crystal  space group  case  method  remark  result  experiment
Cs₄Rb₂Zn₂O₅  C2/m  -  r2SCAN + spin-orbit coupling  -  valence spin splitting 0.00 meV; valence spin splitting coefficient α 0.00 eV Å; conduction spin splitting 0.00 meV; conduction spin splitting coefficient α 0.00 eV Å  -
SrGe₂P₂  R3̄m  -  r2SCAN+rVV10  -  calculated band gap 0.00 eV  -
Y₃Rh₉Sn₃Ge₂  P6̄2m  -  r²SCAN  -  electrons per atom (filled shells, Sn 5p) 2.6; band centre from the Fermi level (filled shells, Sn 5p) -3.75 eV; electrons per atom (filled shells, Ge 4s) 1.3; band centre from the Fermi level (filled shells, Ge 4s) -10.13 eV; electrons per atom (filled shells, Ge 4p) 2.7; band centre from the Fermi level (filled shells, Ge 4p) -4.38 eV  -
MgB₉N  R3̄m  -  r²SCAN  -  mean linear thermal expansion (100 K) 1.4 ppm/K; mean linear thermal expansion (200 K) 2.8 ppm/K; mean linear thermal expansion (300 K) 4.3 ppm/K; mean linear thermal expansion (400 K) 5.5 ppm/K; mean linear thermal expansion (500 K) 6.4 ppm/K; mean linear thermal expansion (700 K) 7.4 ppm/K  -
amorphous ZrO₂-Y₂O₃-La₂O₃ (24.1 mol% Y₂O₃ and 21.9 mol% La₂O₃, balance ZrO₂)  -  -  r2SCAN+rVV10  a learned potential made the glass  density 5.607 g/cm³; Young's modulus 115.838 GPa; mean coordination of the cations 6.425; mean bond length 2.294 Å; formation energy -3.750 eV/atom  -
YCuZnGa2  I-4m2  -  r²SCAN  -  width of hyperbolic range 0.00 eV; mean interband ε2 from 800 to 2500 nm 21  -
C₃H₆CrN₂O₆  P2₁/m  pressurized to 0.5 GPa  rVV10  without LO-TO splitting  highest zone-center phonon 3480 cm⁻¹  -
YNiCuGa₂  I4̄m2  -  r²SCAN  -  field gradient Vzz (Y) -0.67 ×10²¹ V/m²; field gradient's asymmetry (Y) 0.00; field gradient Vzz (Ni) -1.13 ×10²¹ V/m²; field gradient's asymmetry (Ni) 0.00; quadrupole coupling size (Ni) 4.43 MHz; highest NQR line (Ni) 2.21 MHz  -
Fr2In4O7  P-31m  -  r²SCAN  -  electron effective mass 0.23 electron masses  -
Sc₂Ni₂Pt  P4/mbm  -  r²SCAN  -  resistivity times mean free path along worst axis 13.9 ×10⁻¹⁶ Ω m²  -
Na₆RhF₁₂  P1̄  -  r²SCAN  -  energy above hull 47 meV/atom; cohesive energy 3.53 eV/atom; density 2.97 g/cm³  -
Y₂Pd₄AlGe₃  P4̄m2  -  r²SCAN  -  mean Bader basin volume (Y) 15.9 Å³; mean Bader basin volume (Pd) 21.9 Å³; mean Bader basin volume (Al) 8.5 Å³; mean Bader basin volume (Ge) 17.9 Å³  -
Cu₃ScO₆  Cmmm  for T = 300 K  r²SCAN  -  frequency below which heat is carried (50%) 62 cm-1; frequency below which heat is carried (90%) 212 cm-1  -
Pt₃Au  R3̄m  -  r²SCAN  -  colour CIELAB (L*) 88; colour CIELAB (a*) 1; colour CIELAB (b*) 3; colour CIELAB (C*) 4  -
Ba2Mg3F10  C2/m  F vacancy, site 4i at 0.26 0 0.72  r2SCAN with HSE06 band edges  -  emission width at 300 K (hole capture at charge 0) 0.77 eV  -
CuInGeS₄  I4̄  -  r²SCAN  -  energy above hull 0.0 meV/atom; cohesive energy 3.69 eV/atom; density 4.02 g/cm³  CuInGeS4 (tetragonal): density 4.02 g/cm³ (directly measured density)
ZnO (101̄0) with a Cu₂Sb overlayer  -  -  r²SCAN  -  interface energy 1.07 J/m²  -
SrCuScTe2S  Cmcm  holes  r2SCAN + spin-orbit coupling  The undoped crystal's own electrons and holes change the coefficient by 10 μV/K or more up to 10¹⁸ per cm³ at 600 K and up to 10¹⁹ at 900 K, and the second set's often at heavier doping and lower temperature too. Those values hang on the gap, and on giving electrons and holes the same relaxation time. r2SCAN usually makes a gap too narrow. HSE06 gives these bands a gap of 0.90 eV  Seebeck coefficient at 300 K (doping 1e+18 per cm³) 402 μV/K; Seebeck coefficient at 300 K (doping 1e+19 per cm³) 214 μV/K; Seebeck coefficient at 300 K (doping 1e+20 per cm³) 86 μV/K; Seebeck coefficient at 300 K (doping 1e+21 per cm³) 28 μV/K  -
MnTa₂S₆  C2/m  for T = 600 K  r2SCAN+rVV10  -  lattice thermal conductivity 7.3 W/(m K); isotopically pure lattice thermal conductivity 7.3 W/(m K); lattice thermal conductivity in 100 nm grains 4.7 W/(m K); lattice thermal diffusivity 3.6 mm²/s; isochoric heat capacity 2.05 MJ/(m³ K); heat capacity weighted anharmonic linewidth percent of frequency 2.1  -
SrMg2H6  P4/mmm  at 4 GPa  optB86b-vdW  -  volume 11.7 Å³ per atom  -
Mg4Ga2N  I41/amd  -  r²SCAN  -  density 3.71 g/cm³; energy above competing phases -3 meV/atom; cohesive energy 2.92 eV/atom; states at Fermi level 0.11 per eV per atom  -
LiCrV(P₂O₇)₂  P1  -  HSE  -  sizes of the largest moments within atomic spheres (Cr) 2.44 μB; sizes of the largest moments within atomic spheres (V) 0.80 μB  -
Ti₂Pd₂InBi  I4̄2d  -  r²SCAN  -  hole mass (in the ab plane) 1.4 m_e; hole mass (along c) 1.4 m_e  -
Hf₃Os₂Pd₂  I4/mmm  -  GGA-PBEsol  -  volume 16.6 Å³ per atom  -
Ti3Te4  P63/m  (11-20) surface  r²SCAN  -  surface energy 0.43 J/m²  -
Ba₂BiSb₂  Immm  -  TM  doubtful: it includes the strain energy of another functional's geometry  formation energy -0.93 eV per atom  -
monoclinic HfO2  P21/c  Zr on Hf's site next to a vacancy of Hf  r²SCAN  Zr_Hf–v_Hf(-4) may not be converged  metastable transition level above valence band (-3/-4) 1.04 eV  -
Sr₃YTe₄  Cmmm  -  r2SCAN+rVV10  -  nearest neighbours (Y–Te) 3.15 Å; nearest neighbours (Sr–Te) 3.25 Å  -
tetragonal SrMoO₄  -  -  optB88-vdW  -  formation energy -2.83 eV per atom  formation enthalpy -1549 kJ/mol (298 K, Kubaschewski's thermochemical tables)
SrIrCoB₂  I4̄m2  -  HSE  -  formation energy -0.39 eV per atom  -
SrPd₃As₂  C2/m  -  r²SCAN  -  volume 19.1 Å³ per atom  -
TlPd₂S₃  R3̄m  -  r²SCAN  -  nearest neighbours (Pd–S) 2.35 Å; nearest neighbours (Tl–Pd) 3.14 Å  -